* tetragonal AlN (aluminum nitride) [P4_2/mnm, tetragonal]: GGA-PBEsol (remark: without LO-TO splitting) maximum zone-center phonon frequency (no LO-TO splitting) 805 cm^-1; vs experimental value: AlN (F-43m): highest zone-centre phonon = 646 cm⁻¹ (film, infrared spectroscopic ellipsometry)
* wadsleyite-type cobalt orthosilicate: r²SCAN+U (remark: without LO-TO splitting) maximum zone-center phonon frequency (no LO-TO splitting) 914 cm^-1; vs experimental value: Co2SiO4 (Fd-3m): highest zone-centre phonon = 838 cm⁻¹ (Raman)
* tetragonal LaPdMnGe2 [I-4m2, tetragonal], pressure: 5 GPa: MACE-MPA-0 (machine-learned potential) (remark: without LO-TO splitting) maximum zone-center phonon frequency (no LO-TO splitting) 218 cm^-1
* orthorhombic CuInTe2 (copper indium telluride) [Pmn2_1, orthorhombic]: PET-MAD-S 1.6 (machine-learned potential) (remark: without LO-TO splitting) maximum zone-center phonon frequency (no LO-TO splitting) 186 cm^-1
* monoclinic TiW2O8 [C2/c, monoclinic]: r²SCANh (remark: without LO-TO splitting) maximum zone-center phonon frequency (no LO-TO splitting) 992 cm^-1
* tetragonal Ca3Sc2O6 [I4/mmm, tetragonal]: r²SCAN+D3(BJ) (remark: without LO-TO splitting) maximum zone-center phonon frequency (no LO-TO splitting) 728 cm^-1
* rhombohedral ScCuS2 [R3m, rhombohedral]: GGA-PBEsol (remark: without LO-TO splitting) maximum zone-center phonon frequency (no LO-TO splitting) 392 cm^-1
* orthorhombic Ag2SbAlSe4 [Ama2, orthorhombic]: MACE-MPA-0 (machine-learned potential) (remark: without LO-TO splitting) maximum zone-center phonon frequency (no LO-TO splitting) 374 cm^-1
* rhombohedral Mg3Al2O6 [R3m, rhombohedral]: GGA-PBEsol (remark: without LO-TO splitting) maximum zone-center phonon frequency (no LO-TO splitting) 738 cm^-1
* orthorhombic NiIr2Cu3 [Pmmm, orthorhombic]: SevenNet-l3i5 (machine-learned potential) (remark: without LO-TO splitting) maximum zone-center phonon frequency (no LO-TO splitting) 205 cm^-1
* orthorhombic ordered Zr0.25Ti0.25Hf0.5O2 [Immm, orthorhombic]: r2SCAN meta-GGA (remark: without LO-TO splitting) maximum zone-center phonon frequency (no LO-TO splitting) 802 cm^-1
* tetragonal CsCo2P2 [I4/mmm, tetragonal], uniaxial strain ∥ [001]: +0.8%: r2SCAN meta-GGA (remark: without LO-TO splitting) maximum zone-center phonon frequency (no LO-TO splitting) 391 cm^-1
* hexagonal diamond silicon [P6_3/mmc, hexagonal], under +1.5% shear between [1-100] and [0001]: r2SCAN meta-GGA (remark: without LO-TO splitting) maximum zone-center phonon frequency (no LO-TO splitting) 514 cm^-1; vs experimental value: unstrained Si (4-layer polytype, P63/mmc): highest zone-centre phonon = 516 cm⁻¹ (powder, Raman at room temperature)
* monoclinic AgSeO3 [P2_1/m, monoclinic], (001) biaxial strain, ε = +3%: r2SCAN meta-GGA (remark: without LO-TO splitting) maximum zone-center phonon frequency (no LO-TO splitting) 839 cm^-1
* monoclinic Ni3AgSn2Sb [Cm, monoclinic]: MACE-MPA-0 (machine-learned potential) (remark: without LO-TO splitting) maximum zone-center phonon frequency (no LO-TO splitting) 220 cm^-1
* RbAuO [I4/mmm]: r2SCAN meta-GGA (remark: without LO-TO splitting) maximum zone-center phonon frequency (no LO-TO splitting) 550 cm^-1
* monoclinic Rb2YScSe4 [P2/m, monoclinic], uniaxial strain ∥ [001]: +2.4%: r2SCAN meta-GGA (remark: without LO-TO splitting) maximum zone-center phonon frequency (no LO-TO splitting) 246 cm^-1
* orthorhombic CaPdF5 [Immm, orthorhombic]: r2SCAN meta-GGA (remark: has imaginary modes; without LO-TO splitting) maximum zone-center phonon frequency (no LO-TO splitting) 586 cm^-1
* cubic Cr4PtGaS8 [F-43m, cubic]: PET-OMat-S (machine-learned potential) (remark: without LO-TO splitting) maximum zone-center phonon frequency (no LO-TO splitting) 386 cm^-1
* BaEu4Ca [P4/mmm]: SevenNet-l3i5 (machine-learned potential) (remark: without LO-TO splitting) maximum zone-center phonon frequency (no LO-TO splitting) 110 cm^-1
* tetragonal ordered Ba0.25Ca0.75Se [P4/mmm, tetragonal], pressure: 2 GPa: r2SCAN meta-GGA (remark: without LO-TO splitting) maximum zone-center phonon frequency (no LO-TO splitting) 242 cm^-1
* tetragonal Ta5Fe4Co [P4/mmm, tetragonal]: PET-OMat-S (machine-learned potential) (remark: without LO-TO splitting) maximum zone-center phonon frequency (no LO-TO splitting) 190 cm^-1
* WAl3 [I4/mmm]: GGA-PBEsol (remark: without LO-TO splitting) maximum zone-center phonon frequency (no LO-TO splitting) 374 cm^-1
* CuFe5O8 [F-43m]: r²SCAN+U (remark: without LO-TO splitting) maximum zone-center phonon frequency (no LO-TO splitting) 649 cm^-1